{"compound": "Rh3S8", "space_group": "R-3", "method": "DFT-r2SCAN", "electric field gradient (EFG) V_zz at rhodium nuclei [×10²¹ V/m²]": -3.35, "asymmetry parameter of the electric field gradient at Rh": 0.86}
{"compound": "Nb15Ru", "space_group": "Pm-3m", "system": "neutral missing niobium atom (V_{Nb}) (site 1 of 4), 32-atom cell, Nb-rich", "method": "DFT-PBEsol", "E_form [eV]": 3.28}
{"compound": "Ca3IrZn2", "space_group": "Pnma", "method": "DFT-r2SCAN", "heat of formation [eV/atom]": -0.38}
{"compound": "Sr3PdAs4", "space_group": "Immm", "method": "r²SCAN+rVV10", "calculated band gap [eV]": 0.00}
{"compound": "crystalline TiYC2 in contact with ZrO2", "method": "r²SCAN with HSE06 band edges", "remark": "a learned potential made the glass; doubtful", "p-SBH [eV]": 4.378}
{"compound": "Nb5Al3", "system": "(101) thin film, about 11 Å thick, with Hf for the outermost Nb", "method": "DFT-r2SCAN", "WF [eV]": 3.93}
{"compound": "Nb4AuC3", "space_group": "P63/mmc", "method": "DFT-r2SCAN", "modulus of rigidity [GPa]": 91}
{"compound": "hexagonal yttrium disilicide", "system": "+1.2% uniaxial strain along [1-100]", "lab value": "unstrained YSi2 (P6/mmm): volume 17.71 Å³/atom (diffraction)", "method": "SevenNet-0 (machine-learned potential)", "V/N [Å^3/atom]": 19.3}
{"compound": "ZnMnCrS4", "space_group": "Imma", "system": "at 600 K", "method": "DFT-r2SCAN", "median phonon MFP for thermal transport [nm]": 47, "median v_g of heat-carrying phonons [km s⁻¹]": 3.3, "median phonon lifetime (heat-carrying modes) [ps]": 13}
{"compound": "FeNb3Se6", "space_group": "P6322", "system": "(0001) surface", "method": "DFT-r2SCAN", "surface formation energy [J m-2]": 0.49}
{"compound": "Hf2C", "space_group": "R-3m", "system": "no spin", "method": "DFT-r2SCAN", "density ρ [g/cc]": 12.50, "energy of cohesion [eV/atom]": 7.52, "N(E_F) [per eV per atom]": 0.651}
{"compound": "melt-quenched amorphous Sn–In–Mg–O (18.4 at.% Sn, 12.8 at.% In, 6.4 at.% Mg and 62.4 at.% O)", "method": "r²SCAN+rVV10", "remark": "a learned potential made the glass", "k_min(300 K) in the Cahill-Pohl model [W m-1 K-1]": 0.94, "Cahill minimum lattice thermal conductivity κ_min at high temperature [W m-1 K-1]": 1.1, "compressional wave velocity [km s⁻¹]": 5.14, "S-wave velocity [km s⁻¹]": 2.65}